{"compound": "Cu3Au-type Pt3Ni", "system": "applied [110]–[001] shear of +6.75%", "method": "vdW-DF-C09", "magnetization M [Bohr magnetons per atom]": 0.3}
{"compound": "Ag2HgGeTe4", "space_group": "I-4", "method": "HSE", "magnetization M [Bohr magnetons per atom]": 0.0}
{"compound": "MnCoGe2", "space_group": "Pmn2_1, #31", "method": "r²SCAN", "magnetization M [Bohr magnetons per atom]": 0.7}
{"compound": "LiScPuCl6", "space_group": "P-31c, #163", "method": "r2SCAN+rVV10", "magnetization M [Bohr magnetons per atom]": 0.7}
{"compound": "Sr2CaTaO6", "space_group": "C2/m, #12", "method": "r²SCAN", "magnetization M [Bohr magnetons per atom]": 0.1}
{"compound": "joegoldsteinite (MnCr2S4)", "method": "B3LYP", "magnetization M [Bohr magnetons per atom]": 0.9, "measured": "saturation moment per atom = 0.1757 μB (single crystal, 1.8 K, SQUID magnetometry)"}
{"compound": "Tl3NbO4", "space_group": "P6_3, #173", "method": "r2SCANh", "magnetization M [Bohr magnetons per atom]": 0.0}
{"compound": "NiGe", "space_group": "P4/mmm, #123", "system": "fixed NiSi cell", "method": "GGA-PBEsol", "magnetization M [Bohr magnetons per atom]": 0.0}